TiGeSb (Pnma), compare: structure | RPBE | V_RPBE 19.75 Å³/atom | ΔEf (RPBE) -0.351 eV per atom [expt.: TiGeSb (P4/nmm): volume = 18.76 Å³/atom (295 K, diffraction)]
α-MoSi2, compare: mixture | RPBE | V_RPBE 13.75 Å³/atom | ΔEf (RPBE) -0.462 eV per atom [expt.: volume = 13.42 Å³/atom (diffraction), formation enthalpy = -131.4 kJ/mol (298 K)]